crystal; symmetry; case; functional; formation energy from the elements [eV per atom]; lab value
hexagonal Zr2Br3Cl3; #189; -; r²SCAN+rVV10; -1.85; -
tetragonal LaBiO2Te; #107; -; r²SCAN+D4; -2.15; -
triclinic IrSBr5; #2; -; r²SCAN+rVV10; -0.26; -
Sr3AsN; Cmcm; -; r²SCAN+rVV10; -1.02; -
(NO2)(ClF2); P2/m; -; r²SCAN+D4; -0.49; -
orthorhombic K2PdPt2Se4; #69; -; r²SCAN; -0.79; -
MnPdAu; I4mm; -; r²SCAN; -0.37; -
orthorhombic Li5Sn; #71; -; r²SCAN; -0.33; -
monoclinic CaMnF5; #15; -; r²SCAN; -3.44; -
β-PtI2; P21/c; -; r²SCAN+D4; -0.13; PtI2 (phase not stated): formation enthalpy -16.7 kJ/mol (298 K)
TiMoGa; P63/mmc; no spin; r²SCAN; -0.39; -
PrGaO3; Imma; -; r²SCAN; -2.90; -
tetragonal In2GaAsSb2; #119; -; DFT-LDA; -0.14; -
hexagonal CaZnSi; #194; -; GGA-PBEsol; -0.48; -
C15 LaRh2; -; -; GGA-PBEsol; -0.67; -
tetragonal NbRuCo2; #123; -; SevenNet-l3i5 (machine-learned potential); -0.15; -
monoclinic RbSc5Te8; #12; -; r²SCAN+rVV10; -1.47; -
monoclinic SbNS2F6; #12; -; r²SCAN+D4; -1.65; -
hexagonal Rh3Cu; #187; -; GGA-PBE; 0.07; -
rhombohedral LuYBi2; #166; -; r²SCAN; -1.02; -
PbGeO3; R-3; -; HSE06+D3; -1.54; -
rhombohedral Hf2CB; #166; -; GGA-PBEsol; -0.73; -
trigonal AgCuTi2; #156; -; GGA-PBEsol; 0.07; -
Heusler Co2TiSn; Fm-3m; -; GGA-PBE; -0.37; formation enthalpy -154 kJ/mol, or -0.398 eV/atom (powder, 298 K, high-temperature direct synthesis calorimetry)